Computed values

## H5Y4 (space group No. 111)
PBEsol, quasi-harmonic to first order, at constant pressure results
heat capacity at constant pressure at 300 K by PBEsol: 123.3 J/(mol K)

## NbV (space group No. 221)
PET-OMAD-S (machine-learned potential) results
mean linear thermal expansion coefficient at 300 K: 9.562 10⁻⁶/K
mean Grüneisen parameter at 300 K: 1.681
heat capacity at constant pressure at 300 K: 48.18 J/(mol K)
entropy at 298.15 K: 69.16 J/(mol K)

## YPd2Si2 (space group I4/mmm)
DFT-PBEsol results
lowest optical phonon at the zone centre (negative if imaginary): 110.3 cm⁻¹
mean linear thermal expansion coefficient at 300 K: 10.61 10⁻⁶/K
mean Grüneisen parameter at 300 K: 1.964
heat capacity at constant pressure at 300 K: 117.35 J/(mol K)
entropy at 298.15 K: 152.80 J/(mol K)

## MnNi3O4 (space group No. 166)
harmonic phonons (r²SCAN+U, with PBEsol+U's Born charges) results
mean phonon frequency by r2SCAN+U: 311 cm⁻¹
top of the phonon spectrum by r2SCAN+U: 559 cm⁻¹
zero-point energy by r2SCAN+U: 57.8 meV per atom
harmonic heat capacity at 298 K by r2SCAN+U: 163.2 J/(mol K)

## B6Mg5O14 (space group No. 2)
r²SCAN, quasi-harmonic to first order, at constant pressure, with the electrons' part, if any results
heat capacity at constant pressure at 300 K by r2SCAN: 370 J/(mol K)

## AlAs3Ga2 (space group No. 156)
PET-OMAD-S (machine-learned potential) results
entropy at 298.15 K: 192.36 J/(mol K)

## HfPdSi (space group No. 216)
DFT-PBEsol results
lowest optical phonon at the zone centre (negative if imaginary): 200.1 cm⁻¹
mean electronic relative permittivity: 17.52
mean linear thermal expansion coefficient at 300 K: 6.784 10⁻⁶/K
mean Grüneisen parameter at 300 K: 1.538
heat capacity at constant pressure at 300 K: 69.57 J/(mol K)
entropy at 298.15 K: 90.63 J/(mol K)

## 4H-Ag (space group P63/mmc)
DFT-PBEsol results
lowest optical phonon at the zone centre (negative if imaginary): 50.65 cm⁻¹
mean linear thermal expansion coefficient at 300 K: 16.55 10⁻⁶/K
thermal expansion coefficient across the c axis at 300 K: 14.53 10⁻⁶/K
thermal expansion coefficient along the c axis at 300 K: 20.61 10⁻⁶/K
mean Grüneisen parameter at 300 K: 2.461
heat capacity at constant pressure at 300 K: 25.34 J/(mol K)
measured: Ag (Fm-3m): linear thermal expansion coefficient = 19 10⁻⁶/K (>99% pure), linear thermal expansion coefficient = 19.3 10⁻⁶/K (273 to 373 K), Grüneisen parameter = 2.34 (298 K, from compiled expansion), heat capacity = 25.5 J/(mol K) (293 K); Ag (fcc, Fm-3m): linear thermal expansion coefficient = 18.9 10⁻⁶/K

## Ca2MgRh5Si2 (space group No. 127)
a learned potential, quasi-harmonic to first order, at constant pressure, on a structure that the potential relaxed and DFT didn't results
heat capacity at constant pressure at 300 K by a learned potential: 229 J/(mol K)

## CaHgCd (space group P-62m)
PET-OMAD, quasi-harmonic to first order, at constant pressure, on a structure that the potential relaxed and DFT didn't results
heat capacity at constant pressure at 300 K by a learned potential: 77.1 J/(mol K)

## AsPY2 (space group No. 123)
DFT-PBEsol results
mean linear thermal expansion coefficient at 300 K: 9.452 10⁻⁶/K
mean Grüneisen parameter at 300 K: 1.457
heat capacity at constant pressure at 300 K: 94.20 J/(mol K)
entropy at 298.15 K: 122.08 J/(mol K)

## AgORb3 (space group No. 194), element: Ag
r²SCAN, harmonic results
ratio of the lowest phonon gap's upper edge to its lower (1 if there is no gap) by r2SCAN: 1.47
zero-point energy by r2SCAN: 18.8 meV per atom
vibrational entropy at 298 K by r2SCAN: 259.5 J/(mol K)
mean frequency of Ag's vibrations by r2SCAN: 34 cm⁻¹
mean force constant of Ag by r2SCAN: 8 N/m

## PbFCl-type ClFSr
PET-OMAD-S (machine-learned potential) results
lowest optical phonon at the zone centre (negative if imaginary): 104.5 cm⁻¹
mean linear thermal expansion coefficient at 300 K: 20.05 10⁻⁶/K
thermal expansion coefficient across the c axis at 300 K: 31.42 10⁻⁶/K
thermal expansion coefficient along the c axis at 300 K: -2.695 10⁻⁶/K
mean Grüneisen parameter at 300 K: 1.580
heat capacity at constant pressure at 300 K: 71.91 J/(mol K)

## rock-salt lithium fluoride (LiF), at 20 GPa
PET-OMAD-S (machine-learned potential) results
mean linear thermal expansion coefficient at 300 K: 16.68 10⁻⁶/K
mean Grüneisen parameter at 300 K: 1.693
heat capacity at constant pressure at 300 K: 36.02 J/(mol K)
entropy at 298.15 K: 24.86 J/(mol K)
measured: LiF (Fm-3m) at ambient pressure: linear thermal expansion coefficient = 32.9 10⁻⁶/K (283 K), Grüneisen parameter = 1.6 (298 K, thermodynamic Grüneisen parameter); LiF (cubic, Fm-3m) at ambient pressure: heat capacity = 42.02 J/(mol K); LiF (rock-salt, Fm-3m) at ambient pressure: standard entropy = 8.523 cal/(mol K)

## GaLi2Rh (space group No. 216)
DFT-PBEsol results
lowest optical phonon at the zone centre (negative if imaginary): 184.4 cm⁻¹
mean linear thermal expansion coefficient at 300 K: 14.28 10⁻⁶/K
mean Grüneisen parameter at 300 K: 1.418
heat capacity at constant pressure at 300 K: 88.24 J/(mol K)
entropy at 298.15 K: 103.36 J/(mol K)

## KH (space group Fm-3m)
DFT-PBEsol results
remark: doubtful
mean linear thermal expansion coefficient at 300 K: 34.72 10⁻⁶/K
mean Grüneisen parameter at 300 K: 1.112
heat capacity at constant pressure at 300 K: 38.82 J/(mol K)
entropy at 298.15 K: 49.90 J/(mol K)
measured: linear thermal expansion coefficient = 31.9 10⁻⁶/K (295 to 543 K, in situ synchrotron powder XRD), heat capacity = 37.91 J/(mol K) (B1, 298 K)

## DyIn3Rh4 (space group No. 229)
PBEsol, harmonic, at constant volume results
harmonic heat capacity at 298 K by PBEsol: 192.0 J/(mol K)

## CaPPd3 (space group No. 41)
PBEsol, quasi-harmonic to first order, at constant pressure, with the electrons' part, if any results
heat capacity at constant pressure at 300 K by PBEsol: 119.5 J/(mol K)

## Zr5Sn3Si (space group P63/mcm)
PBEsol, quasi-harmonic to first order, at constant pressure, with the electrons' part, if any results
heat capacity at constant pressure at 300 K by PBEsol: 216.9 J/(mol K)

## trisodium phosphate (Na3PO4) (space group No. 121)
a learned potential, harmonic, on a structure that the potential relaxed and DFT didn't results
ratio of the lowest phonon gap's upper edge to its lower (1 if there is no gap) by a learned potential: 1.21
zero-point energy by a learned potential: 75.2 meV per atom
vibrational entropy at 298 K by a learned potential: 164.0 J/(mol K)
measured: Na3PO4 (P-421c): standard entropy = 41.54 cal/(mol K) (298.15 K, adiabatic calorimetry)

## dicalcium ruthenate (Ca2RuO4) (space group No. 64)
PBEsol+DMFT at 600 K results
magnetic ions' share of the states at the poorer edge of the gap by DMFT, taken as 0 if there is no gap or a wide band sets it: 0.0 %
electronic heat capacity coefficient by DMFT: 46.9 mJ/(mol K²)